{"formula": "Au(100) (Fm3̄m) on top of Cu₂WS₄(001) (I4̄2m)", "xc": "r2SCAN+rVV10", "minimum atom–atom distance between film and substrate [angstrom]": 2.49, "interface dipole potential [eV]": 0.349}
{"formula": "RuIr₅", "sg": "Cmmm", "xc": "DFT-r2SCAN", "Fermi-level density of states [per eV per atom]": 0.76}
{"formula": "PrPt4B", "sg": "P6/mmm", "xc": "DFT-r2SCAN", "resistivity × MFP, worst axis [×10⁻¹⁶ Ω m²]": 38.3}
{"formula": "Sc₄TiN₅", "sg": "I4/mmm", "xc": "r2SCAN+DMFT at 600 K", "minimum of the magnetic-ion character at the VBM and at the CBM (DMFT, 0 if gapless or if the gap is set by a wide band) [%]": 0.00}
{"formula": "FeC₂O₄·2H₂O", "sg": "C2/c", "xc": "the RPA on the spins' coupling (on r2SCAN+U's orbitals)", "remark": "too small to rank the orders", "E_AFM − E_FM (RPA) [meV per magnetic atom]": -4}
{"formula": "MgZrIn₆", "sg": "P4/mmm", "xc": "DFT-r2SCAN", "reflectivity at 450 nm [%]": 69, "reflectivity at 550 nm [%]": 70, "reflectivity at 633 nm [%]": 72, "reflectivity at 650 nm [%]": 72}
{"formula": "ZnO", "sg": "R3m", "case": "electrons", "xc": "HSE06 + SOC", "S (300 K, doping 1e+18 cm⁻³) [μV/K]": -315, "S (300 K, doping 1e+19 cm⁻³) [μV/K]": -137, "S (300 K, doping 1e+20 cm⁻³) [μV/K]": -37}
{"formula": "Ga₄Al₂PSb₅", "sg": "P3m1", "case": "+2.25% uniaxial strain along [1-100]", "xc": "DFT-r2SCAN", "unit-cell edge length a [angstrom]": 4.315, "lattice constant c [angstrom]": 21.00, "mass per unit volume [g cm⁻³]": 4.838, "average nearest-neighbor distance [angstrom]": 2.587, "minimum first-shell distance around Sb [angstrom]": 2.632, "longest Sb–X distance (X = first-shell neighbor) [angstrom]": 2.688}
{"formula": "P4/nmm Ta2Se(001) on R-3m BaNiF6(11-20)", "xc": "r2SCAN+rVV10", "minimum atom–atom distance between film and substrate [angstrom]": 2.08, "interface dipole potential [eV]": -3.28}
{"formula": "Y₃WO₆(BO₃)", "sg": "P6₃", "case": "at 300 K", "xc": "DFT-r2SCAN", "phonon frequency below which 50% of the heat is carried [cm⁻¹]": 54, "phonon frequency below which 90% of the heat is carried [cm⁻¹]": 203}
{"formula": "HfNbCoSi₂", "sg": "C2/m", "case": "Ga(Si) (next to 3 Co, 4 Hf, 1 Nb and 1 Si), 1 in 12", "xc": "DFT-HSE06", "electronic density of states near the Fermi level (within about 0.4 eV) [states/eV per atom]": 0.393}
{"formula": "YbAl2", "sg": "Fd-3m", "xc": "DFT-r2SCAN", "Fermi-level density of states [per eV per atom]": 0.82}
{"formula": "Mo₄MgGeC₂", "sg": "P6̄m2", "xc": "optPBE-vdW", "electronic density of states near the Fermi level (within about 0.2 eV) [states/eV per atom]": 0.531}
{"formula": "PdGe₂", "sg": "Cmce", "case": "on the lattice of CoGe2", "xc": "DFT-r2SCAN", "electronic density of states near the Fermi level (within about 0.4 eV) [states/eV per atom]": 0.288}
{"formula": "Ag₃CuS₂", "sg": "I4₁/a", "xc": "DFT-r2SCAN", "K_0 [GPa]": 43}
{"formula": "Sc4ZnGaAl2", "sg": "R-3m", "xc": "DFT-r2SCAN", "intraband plasma frequency [eV]": 3.55, "Fermi velocity v_F (rms) [×10⁵ m/s]": 4.76, "ρ_0 × λ [×10⁻¹⁶ Ω m²]": 20.4, "smallest principal plasma frequency [eV]": 3.41, "largest principal plasma frequency [eV]": 3.62, "ρλ product along the best axis [×10⁻¹⁶ Ω m²]": 19.6}
{"formula": "Ag2CdSiTe4", "sg": "I-4", "xc": "DFT-HSE06", "calculated band gap E_g [eV]": 1.44}
{"formula": "C₁₀H₂I₂O₂S₂", "sg": "P2₁/c", "xc": "r2SCAN+rVV10", "average net Bader charge per C atom [e]": 0.08, "average net Bader charge per H atom [e]": 0.17, "average net Bader charge per O atom [e]": -1.17, "average net Bader charge per S atom [e]": 0.38, "average net Bader charge per I atom [e]": 0.24}
{"formula": "MnPt₂Cu₆", "sg": "C2/m", "xc": "DFT-r2SCAN", "total magnetic moment per atom [μ_B/atom]": 0.00}
{"formula": "Rh2ZnAl", "sg": "Fm-3m", "case": "+2% uniaxial strain along [001]", "xc": "DFT (LDA)", "lowest zone-centre optic mode frequency (negative when imaginary) [cm⁻¹]": 189.9}
{"formula": "Au₃Al", "sg": "Immm", "xc": "DFT-r2SCAN", "E_form [eV atom⁻¹]": -0.22}
{"formula": "film of V₃Rh on InGaP₂(001)", "xc": "r2SCAN with HSE06 band edges", "remark": "this method failed its lab check", "n-type SBH [eV]": 0.80, "p-type SBH [eV]": 0.94}
{"formula": "Mo2N", "sg": "I41/amd", "xc": "DFT-HSE06", "remark": "doubtful: it includes the strain energy of another functional's geometry", "E_form [eV atom⁻¹]": -0.24, "measured": "formation enthalpy -81.9 kJ/mol (at 298 K, by combustion calorimetry)"}
{"formula": "Na₂Fe(SO₄)F₃", "sg": "P2₁/m", "xc": "r2SCAN+U", "heat capacity per unit mass at constant volume and 298 K [J/g·K]": 0.810}